First-principles data

CdIn4Sb4Se in R3m, at 300 K | r2SCAN+rVV10 | lattice contribution to the thermal conductivity: 6.6 W/(m K) | κ_lat without phonon-isotope scattering: 6.6 W/(m K) | phonon thermal conductivity κ_ph in grains of size 100 nm: 2.9 W/(m K) | lattice contribution to the thermal diffusivity: 5.5 mm²/s | isochoric heat capacity per unit volume: 1.20 MJ/(m³ K) | heat-capacity-weighted anharmonic linewidth (% of frequency): 1.7
Sr2NiWO6 in I4/m | r2SCAN meta-GGA | largest local moment: 1.66 μB | spontaneous magnetization: 0.00 T | FM stabilisation energy against the most favourable competing order: -23 meV per magnetic atom; vs lab value: ordered moment = 1.9 μB (tetragonal B-site ordered double perovskite, for Ni, 1.5 K, neutron powder diffraction)
BaCoO₅Sm₂ in Immm, #71 | r2SCAN+U | 11 component of the elastic stiffness tensor in Voigt notation: 266 GPa | 12 component of the elastic stiffness tensor in Voigt notation: 59.6 GPa | 13 component of the elastic stiffness tensor in Voigt notation: 104 GPa | 22 component of the elastic stiffness tensor in Voigt notation: 256 GPa | 23 component of the elastic stiffness tensor in Voigt notation: 70.2 GPa | 33 component of the elastic stiffness tensor in Voigt notation: 236 GPa
Ba₂CuO₇Si₂ in P4̄2₁m, #113, calculated at 300 K | r2SCAN meta-GGA | phonon frequency below which 50% of the heat is carried: 37 cm⁻¹ | phonon frequency below which 90% of the heat is carried: 194 cm⁻¹
AuPt₂Sn₄ in R3̄m, #166, (0001) face, d_slab = 9.2 Å | DFT (PBEsol) | WF: 4.02 eV
InNi₉Sb₂ in P4/mmm, #123 | r2SCAN meta-GGA | hyperbolic bandwidth: 0.00 eV | average interband dielectric loss factor ε″ over the 800–2500 nm band: 57
AgAlCuY in F4̄3m, #216 | r2SCAN meta-GGA | mean atomic volume: 18.2 Å3/atom
Cl₄HK₅ in R3̄m, #166 | PET-MAD-S 1.6 (machine-learned potential) | compression modulus: 18 GPa
As₂CoRhTi₂ in Pm, #6 | r2SCAN shifted to the HSE06 gap | n_∞: 4.06 | high-frequency dielectric constant: 16.5 | refractive index at 589 nm: 5.30 | long-wavelength Δn: 0.040 | optical birefringence at 589 nm: 0.170 | absorption threshold for vertical transitions at α = 1 μm⁻¹: 1.98 eV
CuAuAl2S4 in I-42m | r2SCAN meta-GGA | Al NQCC (absolute value): 3.64 MHz | frequency of the uppermost Al NQR line: 1.09 MHz | principal EFG component V_zz at the S site: -4.77 ×10²¹ V/m² | asymmetry parameter η of the S EFG tensor: 0.60 | S NQCC (absolute value): 8.00 MHz | frequency of the uppermost S NQR line: 4.23 MHz
alpha-GeSe in Pnma, +1.5% uniaxial strain along [010] | QSGW | theoretical E_g: 1.46 eV; vs lab value: unstrained GeSe (Pnma): band gap = 1.2 eV (optical)
Ge₂Y in Cmcm, #63 | r2SCAN meta-GGA | reflectance at 450 nm: 46 % | reflectance at 550 nm: 47 % | reflectance at 633 nm: 54 % | reflectance at 650 nm: 55 %
Ag₂Au₇Ge₂ in Immm, #71 | r2SCAN meta-GGA | ⟨q_Bader⟩(Ag): 0.27 e | ⟨q_Bader⟩(Au): -0.23 e | ⟨q_Bader⟩(Ge): 0.54 e
Rh₂YZr in P4/mmm, #123 | r2SCAN meta-GGA | L* (CIELAB colour): 71 | CIELAB a*: 5 | color parameter b*: 5 | CIELAB chroma: 7
Ta4OTe9I4 in C2/c | r2SCAN+rVV10 | E_hull: 28 meV/atom | cohesive energy (E_coh): 4.17 eV/atom | density ρ: 6.80 g/cm3 | energy of formation including the spin-orbit interaction: -0.572 eV/atom
CrVO3 in C2 | r2SCAN+U | energy offset ΔE to the next same-spin valence band: 0.05 eV
MgSn₂Y₃ in P4/mmm, #123 | r2SCAN meta-GGA (remark: doubtful: the cell is unstable against strain in DFT) | elastic stiffness constant C11: 22.57 GPa | elastic stiffness constant C12: 91.62 GPa | elastic stiffness constant C13: 53.07 GPa | elastic stiffness constant C33: 68.91 GPa | elastic stiffness constant C44: -13.66 GPa
Cu₃Nb₂S₈ in P3̄m1, #164, lattice parameters set to Pd₃Nb₂S₈ values | PBEsol+DMFT | long-time d-shell moment in the paramagnet (maximum over sites): 0.072 μB | max. d-shell μ_inst: 0.473 μB | quasiparticle mass renormalization: 1.034
NPdZr₂ in R3̄m, #166 | DFT-LDA | DOS within ~0.2 eV of E_F: 0.702 states/eV per atom | average Fermi velocity: 3.141 10⁵ m/s
InGeTe in R-3m | r2SCAN+rVV10, from the elastic constants | polycrystalline P-wave velocity V_P: 3.11 km s⁻¹ | polycrystalline transverse sound velocity: 1.83 km s⁻¹ | Debye temperature (T_D) derived from the elastic tensor: 188 K
Bi₂Sc₃Zr in P4̄m2, #115 | r2SCAN meta-GGA | net magnetization: 0.00 μB/atom
Cu₂CdGeTe₄(001) on PbZrO₃(001) | r2SCAN+rVV10 | ideal work of separation (W_sep): 0.78 J m⁻² | shortest interfacial contact distance: 1.92 Å | interface dipole (ID): 0.30 eV
AgLa₂Rh₂ in P4/mbm, #127 | r2SCAN meta-GGA | bare Drude plasma energy: 3.27 eV | lowest unscreened intraband plasma energy over electric-field directions: 3.17 eV | position of the lowest plasmon resonance: 10.97 eV | −ε_1/ε_2 at 633 nm: 0.02 | total solar absorptance of an opaque surface: 43 % | T_lum (film thickness 10 nm): 21 %
Al₂Ir₂Sr in I4/mmm, #139 | r2SCAN meta-GGA | principal EFG component V_zz at the Sr site: 6.74 ×10²¹ V/m² | asymmetry parameter η of the Sr EFG tensor: 0.00 | Sr NQCC (absolute value): 49.7 MHz | frequency of the uppermost Sr NQR line: 8.28 MHz | asymmetry parameter η of the Al EFG tensor: 0.00
Au₃TiZn₂ in P4/mmm, #123 | r2SCAN meta-GGA | ω_p: 5.98 eV | v_F,rms: 7.11 ×10⁵ m/s | ρλ: 10.3 ×10⁻¹⁶ Ω m² | min. plasma freq.: 4.92 eV | ħω_p (max): 6.45 eV | best-axis ρλ: 8.98 ×10⁻¹⁶ Ω m²
As₂LaO₂YZn₂ in P4mm, #99, Zn-site vacancy, growth conditions giving the lowest defect formation energy | r2SCAN with HSE06 band edges (remark: further charges may be stable) | E_f(q = +2, E_F = E_VBM): 1.98 eV | E_f(q = +1, E_F = E_VBM): 1.55 eV | E_f(q = 0, E_F = E_VBM): 1.39 eV | E_f(q = -2, E_F = E_VBM): 1.68 eV
AlIn₄P₅ in R3m, #160 | DFT (PBEsol) | lowest optical phonon frequency at Γ (imaginary shown as negative): 39.46 cm⁻¹
Na₃P₄ in R3̄c, #167 | r2SCAN meta-GGA | principal EFG component V_zz at the Na site: 0.75 ×10²¹ V/m² | asymmetry parameter η of the Na EFG tensor: 0.51 | Na NQCC (absolute value): 1.88 MHz | frequency of the uppermost Na NQR line: 0.980 MHz
InBr3 in R-3, Zr on In's site, in the growth that favours it most | r2SCAN+rVV10 with HSE06 band edges | formation energy ΔE_f with the Fermi level at the center of the bandgap: -0.39 eV
CuInIrZr in F4̄3m, #216 | optPBE-vdW | elastic stiffness constant C44: 62.48 GPa | Voigt-Reuss-Hill Poisson ratio ν_VRH: 0.387 | polycrystalline longitudinal sound velocity: 4.234 km s⁻¹ | transverse sound velocity v_t of the polycrystalline aggregate: 1.819 km s⁻¹ | Debye temperature from elastic wave velocities: 235.9 K
CrMgO₅Si in C2/c, #15 | HSE06 hybrid DFT | theoretical minimum direct band gap: 1.75 eV
diamond-cubic Ge in Fd3̄m, #227, As substitutional neighboring a C substitutional | r2SCAN meta-GGA | binding energy of the complex (> 0 is attractive) for As_Ge⁺ + C_Ge⁰ ⇌ (As_Ge–C_Ge)⁺: -0.37 eV